crystal & space group & system & measured & theory & remark & result \\
\hline
BaBiSbO₆ & P3̄1c & - & - & DFT-r2SCAN & - & stiffness coefficient c11 185 GPa; stiffness coefficient c12 94.8 GPa; stiffness coefficient c13 47.4 GPa; stiffness coefficient c33 93.1 GPa; stiffness coefficient c44 32.4 GPa; stiffness coefficient c15 14.0 GPa \\
LaFeNb₂O₇Cl & P4/mmm & - & - & DFT-r2SCAN & - & D(E) averaged from about 0.4 eV below to about 0.4 eV above EF 0.126 states/eV per atom; degree of spin polarisation around EF -71.14 %; maximum local spin moment 3.660 Bohr magnetons \\
Sr₂Pd₄Ga₃Al & P4̄m2 & - & - & DFT-r2SCAN & - & worst-axis ρ0λ 25.1 ×10⁻¹⁶ Ω m² \\
BaMo₂(PO₄)₃ & R3̄c & - & volume 13.52 Å³/atom (diffraction) & r2SCAN+U & - & mean atomic volume 14.3 Å3/atom \\
C₁₅H₁₂CrN₂O₂S₂ & P1̄ & - & - & r2SCAN+rVV10 & - & conduction-band density-of-states effective mass 6.4 mₑ; Nc at room temperature 4.1e+20 cm^-3; energy separation to the next conduction band 0.18 eV; valence-band density-of-states effective mass 19 mₑ; 300 K effective density of valence-band states NV 2e+21 cm^-3; energy separation between the two highest valence bands 0.00 eV \\
Y3FeNi2 & P4/mmm & - & - & DFT-r2SCAN & - & mean atomic volume 18.8 Å3/atom \\
MgTi₂Co₂ & P4/mbm & - & - & DFT-r2SCAN & - & shortest Ti–Co bond length 2.51 Å; shortest Mg–Co bond length 2.75 Å \\
LaPt₄In₄ & P6₃/mmc & - & - & DFT-r2SCAN & - & width of the hyperbolic frequency range 0.00 eV; interband ε2 averaged over 800–2500 nm 36 \\
TiN & P63/mmc & started as P63/mmc & TiN (Fm-3m): resistivity 25 μΩ cm (bulk) & DFT-r2SCAN & - & electron-phonon resistivity at 300 K 18.7 μΩ-cm \\
K₂LiRhBr₆ & P3̄m1 & - & - & r2SCAN+rVV10 & - & absolute value of the nuclear quadrupole coupling constant of bromine 277 MHz; max. NQR freq. (Br) 139 MHz \\
Ta₂Sb₂S₇ & Imm2 & V_Sb center, optimal growth conditions for forming the defect & - & r2SCAN+rVV10 with HSE06 band edges & further charges may be stable & defect formation energy ΔHD,q (q = -1, EF = EV) 0.89 eV \\
Sc₂Au₄Zn₃ & C2/m & - & - & DFT-r2SCAN & - & C_abs/V of a small sphere in water (400–700 nm) 22 μm²/μm³; C_abs/V of a small sphere in water (700–1350 nm) 4.3 μm²/μm³ \\
kappa-Al₂O₃ & - & Cl_O center, 4a (0.02, 0.17, 0.14), allowed μi giving the lowest defect ΔHf & - & r2SCAN with HSE06 band edges & - & defect formation energy ΔHD,q (q = +1, EF = EV) -1.85 eV \\
tetragonal KrF₂(112) on top of tetragonal CaO₂(001) & - & - & - & r2SCAN+rVV10 with HSE06 band edges & - & valence band discontinuity ΔEv (positive if higher in KrF₂) -1.93 eV; conduction band discontinuity ΔEc (positive if higher in KrF₂) -2.40 eV \\
Er2OS2 & P21/c & - & - & DFT-r2SCAN & - & hole effective mass at 13 degrees from the crystallographic c direction 0.52 mₑ; hole effective mass at 13 degrees from the direction perpendicular to the bc plane 2.3 mₑ; hole effective mass along b 2.7 mₑ \\
Ca2CdO3 & C2/m & - & - & DFT-HSE06 & - & energy per atom referenced to the Immm atomic arrangement 1.654 meV per atom \\